DFT results

Formula; Space group; Case; Method; Result; experiment
magnesite (magnesium carbonate); -; under 3 GPa; PBEsol; change in volume -2.548 %; -
thallium manganese chloride; Imma, No. 74; -; r2SCAN+U+rVV10; "largest altermagnetic splitting 0.16 eV; mean altermagnetic splitting 0.024 eV; lead of the best altermagnetic order over the best other 10.8 meV per magnetic atom"; -
SrGeI4; P21/m, No. 11; -; r2SCAN+rVV10; exfoliation energy 11.0 meV/Å²; -
HgCa2As2; I4/mmm, No. 139; -; r²SCAN; net moment 0.0 μB/atom; -
PbMn2As2; I4/mmm, No. 139; -; r²SCAN; "density 7.18 g/cm³; energy above competing phases 94 meV/atom; cohesive energy 3.27 eV/atom; states at Fermi level 0.20 per eV per atom"; -
NbRuSi; F-43m; -; r²SCAN; calculated band gap 0.0 eV; NbRuSi (TiFeSi type, oI36, Ima2): band gap 0 eV (a metal, no gap)
UBaO2F4; C2/m, No. 12; -; HSE06; calculated least direct gap 4.91 eV; -
Zn2CuSr2As3; P63/mmc, No. 194; -; HSE06; net moment 0.0 μB/atom; -
NaCl-type thallium(I) bromide; -; -; PBEsol; lattice constant a 6.550 Å; TlBr (Fm-3m): a = 6.56 Å (film)
Ni2TaAl; Fm-3m; -; phonons alone in r2SCAN, at 300 K; mean free path of electrons at 300 K in r2SCAN 2.2 nm; -
Cu4NaAs2; R-3m, No. 166; -; r²SCAN; net moment 0.0 μB/atom; -
HgSO3F; P-1, No. 2; -; r2SCAN+D4; "density 5.39 g/cm³; energy above competing phases -21 meV/atom"; -
LiLa3MnSb4; I212121; -; r²SCAN; volume 29 Å³/atom; -
vacancy-ordered double perovskite cesium hexachlorotellurate; Fm-3m, No. 225; gap: HSE06, wavelength: 589, thickness: 500; an independent-particle absorption spectrum (r2SCAN+rVV10, shifted to HSE06's gap); "calculated height of the onset of absorption above the band gap 0.23 eV; spread of the onset of absorption between polarisations 0.00 eV; absorption coefficient at 589 nm 0.00 per μm; limiting solar efficiency of a film 500 nm thick 1.1 %; Abbe number 12.3"; -
ZnBeS2; P-4m2, No. 115; -; PBEsol; bulk modulus 88 GPa; -
ordered Al0.25In0.75N; P-43m, No. 215; -; PBEsol; "density 6.298 g/cm³; mean distance to the nearest neighbour 2.008 Å; lattice constant a 4.831 Å; mean distance from the In site to its 4 nearest neighbours 2.155 Å"; -